The first ionization potential of actinium (Ac) is 5.38 eV. The first ionization potential of thorium (Th) is 6.31 eV. For uranium (U), the first ionization potential is 6.19 eV. The first ionization potential of neptunium (Np) is 6.27 eV.